{"formula": "AsN3O4Y2", "sg": "P-1", "xc": "r²SCAN", "electronic permittivity": 3.55}
{"formula": "MgPt2Sc", "sg": "P4/mmm", "xc": "r2SCAN, for the best-conducting or the mean polarisation", "remark": "above a zero of ε1 at 1.32 eV that is too damped to count", "energy of the lowest plasmon for the best-conducting or the mean polarisation [eV]": 12.41}
{"formula": "rock-salt OZn", "sg": "Fm-3m", "case": "at 3 GPa", "experimental value": "OZn (Fm-3m) at ambient pressure: bulk modulus = 191 GPa (powder, 300 K, X-ray P-V-T Birch-Murnaghan fit)", "xc": "GGA-PBEsol", "bulk modulus [GPa]": 201}
{"formula": "V", "sg": "Im-3m", "experimental value": "bulk modulus = 161.9 GPa (isothermal)", "xc": "GGA-PBEsol", "bulk modulus [GPa]": 197}